- MgSn3Te4 (Pm-3m): r²SCAN volume per atom 30.9 Å³ per atom
- palladium(II) oxychloride (I41/amd): HSE volume per atom 20.2 Å³ per atom
- PrCo2In (Pmma): r²SCAN volume per atom 19.7 Å³ per atom
- Ge(SH)2 (P21): r²SCAN volume per atom 20.9 Å³ per atom
- hydrogen chloride (P-6c2): r2SCAN+D4 volume per atom 19.9 Å³ per atom; vs lab value: HCl (Cmc21): volume 19.77 Å³/atom (diffraction)
- indium monotelluride (Fm-3m), P = 6 GPa: GGA-PBE volume per atom 28.1 Å³ per atom; vs lab value: InTe (Fm-3m) at ambient pressure: volume 29.22 Å³/atom (diffraction)
- LiHg2AsI2 (I-42d): r2SCAN+rVV10 volume per atom 32.2 Å³ per atom
- L12 Cu3Pd: PET-OMAD-S (machine-learned potential) volume per atom 12.2 Å³ per atom; vs lab value: volume 12.56 Å³/atom (diffraction)